Simulation summary

Calculations on orthorhombic Ga3 Zn1 Zr4 [Pmm2, #25] with r2SCAN yield an energy above the convex hull of 28 meV/atom, an atomisation energy per atom of 4.69 eV per atom, a total density of states (TDOS) at EF of 0.64 per eV per atom, a bare Sommerfeld coefficient of 12.08 mJ/(mol K²) and a density of 6.91 g/cc.
Calculations on beta-MoGe2 [I4/mmm] with r2SCAN yield a constant-volume heat capacity (Cv, 50 K) of 12.6 J/(mol K), a constant-volume heat capacity (Cv, 100 K) of 42.3 J/(mol K), a constant-volume heat capacity (Cv, 200 K) of 63.9 J/(mol K), a constant-volume heat capacity (Cv, 298 K) of 69.6 J/(mol K), a constant-volume heat capacity (Cv, 600 K) of 73.5 J/(mol K) and a constant-volume heat capacity (Cv, 1000 K) of 74.4 J/(mol K).
Calculations on orthorhombic monocalcium aluminate (CaAl2O4) [Cmcm, #63] with r2SCAN, harmonic yield a ratio of upper to lower edge energy of the lowest-energy phonon gap with the r2SCAN meta-GGA (taken as 1 if gapless) of 1, a r2SCAN-calculated energy of zero-point motion of 79.8 meV/atom and a r²SCAN-calculated S_vib at 298 K of 95.2 J/(mol K). In the lab, CaAl2O4 (P21/c) shows a standard entropy of 114.2 J/(mol K) (298.15 K).
Calculations on Mg8ZnIn2 [Immm] with r2SCAN yield an energy above the convex hull of 32 meV/atom, an atomisation energy per atom of 1.88 eV per atom, a total density of states (TDOS) at EF of 0.31 per eV per atom, a bare Sommerfeld coefficient of 8.1 mJ/(mol K²) and a density of 3.38 g/cc.
With r2SCAN+U, we obtain for orthorhombic Co1 Mg2 O8 V2 [Cmce, #64] a vibrational entropy at 50 K of 6 J/(mol K), a vibrational entropy at 100 K of 39 J/(mol K), a vibrational entropy at 200 K of 129 J/(mol K), a vibrational entropy at 298 K of 213 J/(mol K), a vibrational entropy at 600 K of 400 J/(mol K) and a vibrational entropy at 1000 K of 556 J/(mol K).
With r2SCAN, we obtain for rhombohedral Ca2 Cu15 Zn2 [R3̄m, #166] an energy above the convex hull of 17 meV/atom, an atomisation energy per atom of 3.54 eV per atom, a total density of states (TDOS) at EF of 0.36 per eV per atom, a bare Sommerfeld coefficient of 16.0 mJ/(mol K²) and a density of 7.40 g/cc.
With r2SCAN, we obtain for SrRuRhGe2 [I-4m2] an energy above the convex hull of 0.0 meV/atom, an atomisation energy per atom of 4.98 eV per atom, a total density of states (TDOS) at EF of 0.42 per eV per atom, a bare Sommerfeld coefficient of 4.95 mJ/(mol K²) and a density of 7.58 g/cc.
With r2SCAN, we obtain for orthorhombic Ca1 In3 Pt1 [Pnma, #62] an energy above the convex hull of 45 meV/atom, an atomisation energy per atom of 3.64 eV per atom, a total density of states (TDOS) at EF of 0.26 per eV per atom, a bare Sommerfeld coefficient of 3.05 mJ/(mol K²), a density of 8.13 g/cc and a formation energy with SOC of -0.638 eV per atom.
With PBEsol+DMFT at 600 K with a fixed double counting, we obtain for V2Ni2In [P4/mbm] (double counting: fixed, bands: pbesol, kelvin: 600) a relative DMFT spectral weight of the magnetic ions at the poorer gap edge (taken as 0 for no gap or a gap set by a wide band) of 0.00 % and an electronic heat capacity coefficient by DMFT of 21.0 mJ/(mol K²).
With PBEsol+DMFT, we obtain for monoclinic As1 Ca1 Fe1 P1 Rh1 [C2, #5] an electronic specific heat coefficient Cel/T of 11.180 mJ/(mol K²).
With r2SCAN, we obtain for tetragonal Mo1 Pd4 [I4/m, #87] an energy above the convex hull of 11 meV/atom, an atomisation energy per atom of 4.48 eV per atom, a total density of states (TDOS) at EF of 0.89 per eV per atom, a bare Sommerfeld coefficient of 10.50 mJ/(mol K²) and a density of 11.7 g/cc.
With first-order quasi-harmonic phonons in HSE06 (with r2SCAN's k-mesh correction), we obtain for fluorite calcium fluoride (CaF2) a HSE06 bulk modulus (Reuss average) at 300 K of 76.4 GPa, a HSE06 direction-averaged linear CTE at 300 K of 20.7 ppm/K, a Grüneisen γ (300 K, HSE06) of 1.87, an isobaric molar heat capacity at 300 K using the HSE06 hybrid functional of 68.4 J/(mol K), a (∂P/∂T)_V at 300 K (HSE06) of 4.97 MPa/K and a vibrationally corrected HSE06 volume V at T = 300 K of 13.94 Å^3/atom. Experiment gives it a bulk modulus of 84 GPa, a linear thermal expansion coefficient of 19.5 10⁻⁶/K, a Grüneisen parameter of 1.7 (fluorite), a heat capacity of 67.03 J/(mol K) and a volume of 13.59 Å³/atom (diffraction).
Calculations on cubic O6 Ta1 W1 [Fm3̄m, #225] with r2SCAN yield an energy above the convex hull of 160 meV/atom, an atomisation energy per atom of 6.47 eV per atom, a total density of states (TDOS) at EF of 0.32 per eV per atom, a bare Sommerfeld coefficient of 6.08 mJ/(mol K²), a density of 6.65 g/cc and a formation energy with SOC of -2.344 eV per atom.
With r2SCAN+rVV10, we obtain for monoclinic Au2 Ba3 Sb2 [C2/m, #12] an energy above the convex hull of 106 meV/atom, an atomisation energy per atom of 3.83 eV per atom, a total density of states (TDOS) at EF of 0.52 per eV per atom, a bare Sommerfeld coefficient of 8.54 mJ/(mol K²), a density of 7.35 g/cc and a formation energy with SOC of -0.984 eV per atom.
With r2SCAN+rVV10, we obtain for NiIr3Sb12 [R-3] an energy above the convex hull of 27 meV/atom, an atomisation energy per atom of 4.13 eV per atom, a total density of states (TDOS) at EF of 0.28 per eV per atom, a bare Sommerfeld coefficient of 10.4 mJ/(mol K²), a density of 8.74 g/cc and a formation energy with SOC of -0.293 eV per atom.
With r2SCAN, we obtain for rhombohedral Bi2 Mg1 O6 Sn1 [R3, #146] a constant-volume heat capacity (Cv, 50 K) of 42 J/(mol K), a constant-volume heat capacity (Cv, 100 K) of 91 J/(mol K), a constant-volume heat capacity (Cv, 200 K) of 166 J/(mol K), a constant-volume heat capacity (Cv, 298 K) of 202 J/(mol K), a constant-volume heat capacity (Cv, 600 K) of 235 J/(mol K) and a constant-volume heat capacity (Cv, 1000 K) of 244 J/(mol K).
Calculations on Zr5Rh [C2/m] with r2SCAN yield an energy above the convex hull of 37 meV/atom, an atomisation energy per atom of 5.91 eV per atom, a total density of states (TDOS) at EF of 1.12 per eV per atom, a bare Sommerfeld coefficient of 15.84 mJ/(mol K²) and a density of 7.29 g/cc.
With r2SCAN, we obtain for monoclinic In3 Mg2 Pd2 [C2/m, #12] an energy above the convex hull of 16 meV/atom, an atomisation energy per atom of 3.16 eV per atom, a total density of states (TDOS) at EF of 0.26 per eV per atom, a bare Sommerfeld coefficient of 4.34 mJ/(mol K²) and a density of 7.08 g/cc.
Calculations on orthorhombic Ge4 Ho3 Pd4 [Immm, #71] with r2SCAN yield an energy above the convex hull of 0.0 meV/atom, a total density of states (TDOS) at EF of 0.57 per eV per atom, a bare Sommerfeld coefficient of 14.9 mJ/(mol K²) and a density of 9.94 g/cc.
Calculations on cubic Ga1 In3 Nb4 Pt4 [P4̄3m, #215] with r2SCAN+rVV10, harmonic, at constant volume yield a harmonic phonon specific heat Cph at 298 K using the r2SCAN functional of 283 J/(mol K).
Calculations on trigonal Cu1 La1 Mg1 P2 [P3m1, #156] with r2SCAN yield an entropy at 298.15 K of 153.95 J/(mol K).
Calculations on hexagonal B1 C1 Ru2 [P6̄m2, #187] with PBEsol+DMFT yield an electronic specific heat coefficient Cel/T of 4.772 mJ/(mol K²).
Calculations on hexagonal Cd1 Ni3 [P6₃/mmc, #194] with PBEsol+DMFT yield an electronic specific heat coefficient Cel/T of 46.60 mJ/(mol K²).
With r2SCAN, quasi-harmonic to first order, at constant pressure, with the electrons' part, if any, we obtain for Sc5Si2Te2 [Cmcm] a CP (r²SCAN, T = 300 K) of 216.0 J/(mol K).